Calculated properties

| crystal | symmetry | system | functional | remark | result | measured |
|---|---|---|---|---|---|---|
| ScIn2GaN4 | C2/m | (010) biaxial strain, ε = +1.5% | r²SCAN | - | lattice constant a 10.73 Å; cell length b 3.171 Å; lattice parameter c 5.627 Å; mass density 7.043 g/cc; mean nearest-neighbour distance 2.220 Å; shortest Ga nearest-neighbour distance 2.170 Å | - |
| InGa2B2P5 | R3m | at 1.5 GPa | r²SCAN | - | lattice constant a 3.637 Å; lattice parameter c 45.72 Å; mass density 4.097 g/cc; mean nearest-neighbour distance 2.142 Å; first-shell ⟨d⟩ at the P site 2.215 Å | - |
| hexagonal Laves phase CaMg2 | - | - | vdW-DF2 | - | lattice constant a 6.244 Å; lattice parameter c 10.025 Å | a = 6.271, c = 10.17 Å |
| Cs2KNiF6 | Fm-3m | Ba_Cs defect, 1 in every 8 substituted | r²SCAN | - | lattice constant a 8.908 Å; mean dopant–neighbour distance over the 12 closest atoms 2.948 Å; relative variation of the volume per atom -0.200 % | - |
| CdI2-type manganese(II) iodide | - | - | r²SCAN+U+rVV10 | - | lattice constant a 4.144 Å; lattice parameter c 6.843 Å | a = 4.17 Å (CdI2 type) |
| YbAgGe | P-62m | - | vdW-DF2 | - | lattice constant a 7.647 Å; lattice parameter c 4.189 Å | a = 7.052, c = 4.139 Å (diffraction) |
| UFe3B2 | P6/mmm | +4.5% biaxial strain in the (0001) plane | r²SCAN | - | lattice constant a 5.299 Å; lattice parameter c 2.735 Å; mass density 10.67 g/cc; mean nearest-neighbour distance 2.166 Å; shortest B nearest-neighbour distance 2.052 Å; longest B bond length in the first coordination shell 2.052 Å | unstrained UFe3B2 (CeCo3B2 type, P6/mmm): a = 5.051, c = 2.997 Å |
| In3BN2P2 | P3m1 | pressure: 1.5 GPa | r²SCAN | - | lattice constant a 3.571 Å; lattice parameter c 12.19 Å; mass density 5.492 g/cc; mean nearest-neighbour distance 2.039 Å; shortest B nearest-neighbour distance 1.537 Å; longest B bond length in the first coordination shell 1.537 Å | - |
| Na3TaSe4 | I-42m | pressure: 3 GPa | r²SCAN | doubtful: two programs disagree under PBEsol | lattice constant a 6.293 Å | - |
| benzene | Pbca | (010) biaxial strain, ε = +2.25% | r²SCAN+D3(BJ) | - | lattice constant a 6.748 Å; cell length b 7.152 Å; lattice parameter c 9.435 Å; mass density 1.139 g/cc; mean nearest-neighbour distance 1.083 Å; shortest H nearest-neighbour distance 1.082 Å | C6H6 (Pbca): a = 6.914, b = 7.476, c = 9.563 Å (150 K, diffraction, on the paper's own axes) |
| Ce4Mn4SiGe3 | I4mm | pressure: 15 GPa | r²SCAN | - | lattice constant a 5.746 Å; lattice parameter c 12.22 Å; mass density 8.450 g/cc; mean nearest-neighbour distance 2.479 Å; shortest Si nearest-neighbour distance 2.310 Å; longest Si bond length in the first coordination shell 2.310 Å | - |
| zinc sulfide | P6_3mc | +1.5% [1-100] uniaxial strain | r²SCAN | - | lattice constant a 3.848 Å; lattice parameter c 49.63 Å; mass density 4.110 g/cc; mean nearest-neighbour distance 2.335 Å; shortest S nearest-neighbour distance 2.333 Å; longest S bond length in the first coordination shell 2.349 Å | unstrained ZnS (16-layer polytype, P63mc): a = 3.82, c = 50.08 Å (diffraction); unstrained ZnS (hexagonal, P63mc): density 4.09 g/cm³ |
| RbKFe2Se4 | C2 | P_Se defect (5-fold site), 1 in every 16 substituted | r²SCAN | - | lattice constant a 7.407 Å; cell length b 12.05 Å; lattice parameter c 5.652 Å; mean dopant–neighbour distance over the 2 closest atoms 2.216 Å; relative variation of the volume per atom -0.507 % | - |
| PbHgS2 | R-3m | pressure: 1.5 GPa | r²SCAN | - | lattice constant a 4.064 Å; lattice parameter c 19.48 Å; mass density 8.440 g/cc; mean nearest-neighbour distance 2.818 Å; ⟨dNN⟩ (Hg site, 6-fold coordination) 2.781 Å | - |
| Hf3Si2 | P4/mbm | (110) biaxial strain, ε = -3% | r²SCAN | - | lattice constant a 6.972 Å; lattice parameter c 3.551 Å; mass density 11.40 g/cc; mean nearest-neighbour distance 2.587 Å; shortest Hf nearest-neighbour distance 2.638 Å; longest Hf bond length in the first coordination shell 2.804 Å | unstrained Hf3Si2 (U3Si2 type, P4/mbm): a = 7, c = 3.671 Å, density 10.92 g/cm³ |
| ScInAl2N4 | Cm | - | HSE06 | - | lattice constant a 10.09 Å; cell length b 3.056 Å; lattice parameter c 5.349 Å; mass density 5.516 g/cc; mean nearest-neighbour distance 2.090 Å; conventional unit cell angle β 100.1 ° | - |